First-principles data

At the HSE06 + spin-orbit coupling level, BiSiSe₃ (R3̄) shows an undoped Seebeck coefficient at 600 K in the density-of-states scattering model of -441 μV/K and an undoped Seebeck coefficient at 900 K in the density-of-states scattering model of -258 μV/K. At the r2SCAN shifted to the HSE06 gap level, NaCuZrSe₂S (C2/m) shows a n∞ of 2.98, an electronic dielectric constant of 8.87, a RI at 589 nm of 3.47, a birefringence Δn at long wavelengths of 0.549, a 589 nm birefringence of 1.099 and a photon energy at which the direct absorption coefficient reaches 1 μm⁻¹ of 0.98 eV. According to r2SCAN+rVV10, tetragonal ZrH₂ (101) grown on tetragonal Pb₂ZrTiO₆ (110) [perovskite (100)] has a shortest nearest-neighbor distance across the interface of 2.02 angstrom and an interface dipole potential step ΔV of 0.95 eV. According to HSE06, Ca₂RhHfO₆ (P2₁/c) has a max abs(m) in Rh atomic spheres of 0.58 Bohr magnetons. At the r2SCAN+rVV10 level, BaDyCuTe₃ (011) (Cmcm) (Cu termination above Te) shows a Δz of surface Cu (positive away from the slab center) of -0.62 angstrom. At the r²SCAN level, Ti₅B₂Bi (I4/mcm) shows a resistivity × MFP, worst axis of 23.7 ×10⁻¹⁶ Ω m² and a current spin polarization of 30 %. At the r²SCAN level, Y₁₂Co₃₅PtB₂₄ (Cmmm) shows a ΔEf of -0.4 eV per atom. According to r2SCAN+rVV10, L12 NbRh₃ (100) grown on cubic TmAu (100) has an interface separation energy of 4.20 J m⁻², a shortest nearest-neighbor distance across the interface of 2.42 angstrom and a work function difference (film minus the substrate) of 0.980 eV. At the HSE06 level, HfO₂ (Pca2₁) (under uniaxial strain of +1% in the [100] direction) shows a calculated Eg^dir of 6.310 eV. In the lab, unstrained HfO2 (monoclinic, P21/c) shows a smallest direct gap of 5.61 eV (powder, 300 K, diffuse reflectance). At the r²SCAN level, Fe2CuAl3 (P4/mmm) shows a calculated band-gap energy of 0.0 eV. According to r2SCAN+rVV10, BaSnSeS (P63mc) (remark: elastically unstable) has a C11 of 43.7 GPa, a C12 of 46.7 GPa, a C13 of 19.0 GPa, a C33 of 56.5 GPa and a C44 of 8.5 GPa. At the PBEsol level, TiNbSb (I4/mmm) shows a density of states N(E) averaged over approximately EF ± 0.2 eV of 0.710 states/eV per atom, a G_VRH of 31.26 GPa, an isotropic Young's modulus in the Voigt–Reuss–Hill (VRH) scheme of 87.01 GPa, an elastic tensor component C11 of 146.2 GPa, an elastic tensor component C12 of 140.2 GPa and an elastic tensor component C13 of 92.70 GPa. At the r²SCAN level, Y₃Ni₂Sn₄ (C2/m) shows a DOS at EF with SOC of 0.51 per eV per atom. At the r²SCAN level, Ca3YAs3 (P213) shows a √⟨u²⟩ per Cartesian component for Ca at 0 K of 0.052 angstrom, a √⟨u²⟩ per Cartesian component for Y at 0 K of 0.042 angstrom and a √⟨u²⟩ per Cartesian component for As at 0 K of 0.043 angstrom. At the r2SCAN with HSE06 band edges level, an arsenic atom occupying a silicon lattice site in HP2-SiS₂ (crystallographic site 4e at (0.2, 0.13, 0.66), synthesis conditions most favoring the defect) shows a defect formation energy with EF halfway between the VBM and CBM of 1.08 eV. At the r²SCAN level, PdAuTeO₆ (C2/c) shows a net magnetization of 0.0 Bohr magnetons per atom.